First-principles data

SnSr (No. 62) was studied in r²SCAN, where its volume equals 35 Å³ per atom. When SnSr (Cmcm) is measured, the volume is 33.92 Å³/atom (diffraction).
michenerite (BiPdTe) was studied in r2SCAN+rVV10, where its volume equals 25 Å³ per atom.
Al3CuO6 (No. 206) was studied in r²SCAN, where its volume equals 9 Å³ per atom.
Sc4AlN5 (Pmn21) was studied in r²SCAN, where its volume equals 11 Å³ per atom.
GaLaO3 (No. 74) was studied in WC, where its volume equals 12 Å³ per atom. When GaLaO3 (Pnma) is measured, the volume is 11.74 Å³/atom (diffraction).
Within rev-vdW-DF2, Pt (R-3m) is found to have a volume of 16 Å³ per atom. In the lab, Pt (Fm-3m) shows a volume of 15.09 Å³/atom (diffraction).
Within MACE-MPA-0 (machine-learned potential), CeO (No. 225) is found to have a volume of 15 Å³ per atom.
Hg2Zn3S5 (R3m) (+2% uniaxial strain along [11-20]) was studied in HSE, where its volume equals 22 Å³ per atom.
Cl9Pb2Rb3Sn (No. 164) was studied in r2SCAN+rVV10, where its volume equals 35 Å³ per atom.
Within r2SCAN+SOC, LaIrSb2 (P4/nmm) is found to have a volume of 25 Å³ per atom.
Within r2SCAN+SOC, Al3GaP3Sb (No. 8) is found to have a volume of 23 Å³ per atom.
Mn3NZn antiperovskite was studied in r²SCAN, where its volume equals 12 Å³ per atom. Measurements on it find a volume of 11.88 Å³/atom (diffraction).
As4CoNiW2 (No. 164) was studied in r2SCAN+rVV10, where its volume equals 15 Å³ per atom.
GeK2MgO4 (No. 82) was studied in vdW-DF-C09, where its volume equals 15 Å³ per atom.
Within HSE, As4Ga4HgS (No. 160) is found to have a volume of 23 Å³ per atom.
GaMg2Pd2 (No. 15) was studied in r²SCAN, where its volume equals 17 Å³ per atom.
Within r2SCAN+U, CrCu6O8 (No. 225) is found to have a volume of 12 Å³ per atom.
Within r²SCAN, beta-C2O4Rb2 is found to have a volume of 16 Å³ per atom. As measured, it has a volume of 16.09 Å³/atom (diffraction).
Within r2SCAN+rVV10, Al2Se3 (No. 109) is found to have a volume of 27 Å³ per atom. When Al2Se3 (Cc) is measured, the volume is 24.63 Å³/atom (diffraction).
Within r2SCAN+rVV10, K8Sb2Se (No. 71) is found to have a volume of 38 Å³ per atom.
BaBi2O5 (No. 63) was studied in r²SCAN, where its volume equals 18 Å³ per atom.
Within SOGGA, Ge5SSe3Te (No. 107) is found to have a volume of 22 Å³ per atom.
Al2As2BP (No. 156) (biaxial ε_∥ = -1%, (0001) plane) was studied in MACE-MPA-0 (machine-learned potential), where its volume equals 19 Å³ per atom.
Cl7RuTl3 (No. 8) was studied in r2SCAN+rVV10, where its volume equals 28 Å³ per atom.